Calculated properties

## W3MoCu2Al10 (P4/mmm), -1% biaxial strain in the (001) plane
PET-OMat-S (machine-learned potential) results
mean atomic volume: 14.6 Å^3/atom

## Sn3TiSSe7 (Cm)
rVV10 results
mean atomic volume: 26.0 Å^3/atom

## tetragonal WHg₃N₄ (I4̄2m, tetragonal), +1% uniaxial strain along [001]
MACE-MPA-0 (machine-learned potential) results
mean atomic volume: 16.6 Å^3/atom

## tetragonal CdTeMoO₆ (P4̄2₁m, tetragonal), +1% uniaxial strain along [110]
rVV10 results
mean atomic volume: 14.5 Å^3/atom
observed: unstrained CdTeMoO6 (P-421m): volume 14.05 Å³/atom (diffraction)

## hexagonal La₃Ca (P6̄m2, hexagonal)
r²SCAN results
mean atomic volume: 39.1 Å^3/atom

## tetragonal CuCo₂MnN (P4/mmm, tetragonal)
HSE results
mean atomic volume: 11.4 Å^3/atom

## monoclinic WNa₂Te₄O₁₂ (C2/c, monoclinic)
r²SCAN results
mean atomic volume: 14.4 Å^3/atom

## tetragonal FeLa₂RaS₅ (I4/mcm, tetragonal)
r²SCAN results
mean atomic volume: 24.6 Å^3/atom

## Na3BS3 (C2/c)
r²SCAN results
mean atomic volume: 20.5 Å^3/atom
observed: volume 20.90 Å³/atom (diffraction)

## CuBr (Fm-3m)
r²SCAN results
mean atomic volume: 19.2 Å^3/atom
observed: CuBr (F-43m): volume 23.09 Å³/atom (diffraction)

## CoPtO₂ delafossite, +2.4% biaxial strain in the (0001) plane
vdW-DF-C09 results
mean atomic volume: 10.5 Å^3/atom

## cubic IrV (Pm3̄m, cubic)
TM results
mean atomic volume: 13.9 Å^3/atom
observed: IrV (P4/mmm): volume 13.79 Å³/atom (diffraction)

## tetragonal Ag₂LaGeSi (I4mm, tetragonal), -1.2% biaxial strain in the (001) plane
HISS results
mean atomic volume: 20.0 Å^3/atom

## orthorhombic Cu₄Mg₄La₃ (Immm, orthorhombic)
r²SCAN results
mean atomic volume: 22.6 Å^3/atom

## rhombohedral TaNaN₂ (R3̄m, rhombohedral)
SCAN results
mean atomic volume: 11.8 Å^3/atom

## Ge0.875Cd0.125Se (Pnma), random alloy
r2SCAN+rVV10 results
remark: The cell didn't keep the structure that is given, since its atoms moved up to 1.0 Å from their sites, the atoms of one kind of site moved 0.71 Å together and it was strained by 10%, so its values are those of a distorted form
mean atomic volume: 24.1 Å^3/atom

## monoclinic CdCu₂Te₃O₈Cl₂ (P2/c, monoclinic)
r2SCAN+rVV10 results
mean atomic volume: 16.4 Å^3/atom

## tetragonal Zn₄FeSc₂Ge₂ (I4/mmm, tetragonal), spins alternating (001) planes
GGA-PBEsol results
mean atomic volume: 16.4 Å^3/atom

## monoclinic Mg₃CaSe₄ (Cm, monoclinic)
PET-OMat-S (machine-learned potential) results
mean atomic volume: 29.0 Å^3/atom

## tetragonal Sn₄NiCu (P4/mmm, tetragonal)
r2SCAN+rVV10 results
mean atomic volume: 20.8 Å^3/atom

## cubic CaSiSe₃ (Pm3̄m, cubic)
GGA-PBEsol results
mean atomic volume: 22.8 Å^3/atom

## cubic Os₂Pr (Fd3̄m, cubic)
r²SCAN results
mean atomic volume: 19.0 Å^3/atom
observed: volume 18.75 Å³/atom (diffraction)

## orthorhombic RePbO₄Cl (Pmn2₁, orthorhombic)
r2SCAN+rVV10 results
mean atomic volume: 16.6 Å^3/atom
observed: volume 17.10 Å³/atom (173 K, diffraction)

## trigonal CMo₂ (P3̄m1, trigonal), -1.5% biaxial strain in the (10-10) plane
GGA-PBEsol results
mean atomic volume: 12.0 Å^3/atom

## InNi5 (P-62m)
SevenNet-0 (machine-learned potential) results
mean atomic volume: 12.2 Å^3/atom

## hexagonal La₂Cu₂GeSn (P6̄m2, hexagonal)
GGA-PBEsol results
mean atomic volume: 22.7 Å^3/atom

## orthorhombic Nb₃O₇F (Pmmn, orthorhombic)
HSE results
mean atomic volume: 12.2 Å^3/atom

## Mn5Co (P-62m)
r2SCAN+rVV10 results
mean atomic volume: 10.2 Å^3/atom

## cubic Ti₃MnMg₂O₈ (P2₁3, cubic)
r²SCAN results
mean atomic volume: 11.0 Å^3/atom

## orthorhombic Pa₂LuO₆ (Immm, orthorhombic)
r²SCAN results
mean atomic volume: 13.0 Å^3/atom

## tetragonal AlLiGeS₄ (I4̄, tetragonal)
r²SCAN results
mean atomic volume: 21.5 Å^3/atom

## rhombohedral Au₃Pt₂ (R3̄m, rhombohedral), at 4 GPa
EAM (force field) results
mean atomic volume: 17.0 Å^3/atom